Computed values

Within r²SCAN, PbS in P63/mmc is found to have a magnetic moment per atom of 0.00 Bohr magnetons per atom.
Within GGA-PBEsol, Ni2AgGe in Fm-3m is found to have a D(E) averaged from about 0.2 eV below to about 0.2 eV above E$_{F}$ of 0.583 states/eV per atom, a mean magnitude of the group velocity on the Fermi surface of 5.642 10⁵ m/s, a G$_{Hill}$ of 9.21 GPa, a Young's modulus (Voigt–Reuss–Hill average) of 27.17 GPa, a second-order elastic constant C$_{11}$ of 180.5 GPa and a second-order elastic constant C$_{12}$ of 172.3 GPa.
Within r²SCAN+rVV10, HgPtSeS in P21 is found to have a calculated E$_{gap}$ of 1.19 eV.
Na$_{2}$Li$_{2}$HfTe$_{4}$ in No. 12 was studied in r²SCAN, where its magnetic moment per atom equals 0.00 Bohr magnetons per atom.
Within r²SCAN, KPdPb in No. 11 is found to have an electron-phonon resistivity at room temperature along the direction of highest conductivity of 31.65 μΩ·cm, a maximum-to-minimum directional resistivity ratio of 58.95, a phonon-limited resistivity at 77 K from the Ziman formula (r2SCAN) of 15.36 μΩ·cm, a r2SCAN relative temperature coefficient of the electron-phonon resistivity, d(ln ρ)/dT, at room temperature of 0.337 % per K, a τ$_{Drude}$ (300 K, r2SCAN) of 7.9 fs and an intraband plasma energy at the r2SCAN level of 3.11 eV.
Li$_{2}$Hg$_{3}$PbBi$_{4}$ in No. 47 was studied in r²SCAN+rVV10, where its energy width of the hyperbolic regime equals 0.00 eV, its metric chroma (C*) equals 3, its L* value equals 93, its color coordinate a* equals 1, its b* component in CIE L*a*b* color space equals 3 and its lowest principal plasma energy equals 4.76 eV.
Within r²SCAN, KCuAgAs$_{4}$ in No. 22 is found to have an atomic volume of 23.4 A^3/atom.
KTlSb$_{2}$Te$_{4}$ in No. 166 was studied in r²SCAN+rVV10, where its ΔE$_{f}$ equals -0.43 eV per atom.
EuOI in No. 129 was studied in r²SCAN (remark: the magnetic order is undecided), where its magnetic moment per atom equals 2.00 Bohr magnetons per atom.
SrP$_{2}$ in No. 14 was studied in r²SCAN, where its ρ$_{calc}$ equals 3.38 g/cm³, its energy relative to the most stable decomposition products equals -1 meV atom⁻¹ and its atomization energy per atom equals 3.81 eV per atom.
Within r²SCAN, Ba$_{2}$OI$_{2}$ in No. 72 is found to have a highest zone-centre vibrational wavenumber excluding the longitudinal-optical (LO) shift of 384 cm^-1, a frequency of the most intense Raman mode in the 120–400 cm⁻¹ range of 238 cm^-1, a Raman scattering efficiency of the strongest peak in the 120–400 cm⁻¹ range of 131.2 10⁻⁹ per cm and steradian, a total Raman scattering efficiency in the 120–400 cm⁻¹ range (excluding LO modes) of 303.8 10⁻⁹ per cm and steradian and an integrated intensity of the strongest Raman peak between 120 and 400 cm⁻¹ relative to the whole spectrum of 33 %.
Within GGA-PBE, monoclinic Ga2S3 in Cc is found to have an atomic volume of 23.1 A^3/atom. In the lab, it shows a volume of 21.34 Å³/atom (294 K, diffraction).
Within r²SCAN+U, Li$_{2}$V$_{2}$O$_{5}$(SO$_{4}$) in No. 9 (nonmagnetic calculation) is found to have an atomic volume of 12.9 A^3/atom.
Within r²SCAN+rVV10, Na$_{4}$Hg$_{3}$O$_{4}$ in No. 123 is found to have a magnetic moment per atom of 0.00 Bohr magnetons per atom.
Within GGA-PBEsol, Mg$_{2}$Ni$_{6}$BH in No. 225 is found to have a ρ$_{calc}$ of 6.68 g/cm³ and a total density of states (TDOS) at E$_{F}$ of 0.08 per eV per atom.
WMo$_{2}$ in No. 139 was studied in PET-OMAD-S (machine-learned potential), where its bulk modulus K equals 272 GPa.
Within vdW-DF-C09, NbP in No. 187 is found to have an atomic volume of 15.8 A^3/atom.
Al6CrGeO11(OH)3 in P1 was studied in r²SCAN+U, where its ρ$_{calc}$ equals 4.25 g/cm³ and its energy relative to the most stable decomposition products equals 44 meV atom⁻¹.
BeZnS$_{2}$ in No. 156 was studied in GGA-PBEsol, where its atomic volume equals 16.7 A^3/atom.
Within r²SCAN, AlBAs2 in R3m is found to have a calculated smallest direct gap of 0.830 eV.
PrNiBi in F-43m was studied in r²SCAN+rVV10 (remark: 4f moments left out), where its magnetic moment per atom equals 0.00 Bohr magnetons per atom.
RbCuCl$_{3}$ in No. 60 was studied in GGA-PBE, where its atomic volume equals 28.5 A^3/atom. As measured, RbCuCl3 (Pbcn) has a volume of 25.63 Å³/atom (diffraction).
Li$_{4}$NH in No. 88 was studied in GGA-PBE, where its bulk modulus K equals 45 GPa.
Within r²SCAN, Ba$_{2}$TiVO$_{6}$ in No. 107 is found to have a ρ$_{calc}$ of 6.09 g/cm³, an energy relative to the most stable decomposition products of 46 meV atom⁻¹ and an atomization energy per atom of 6.22 eV per atom.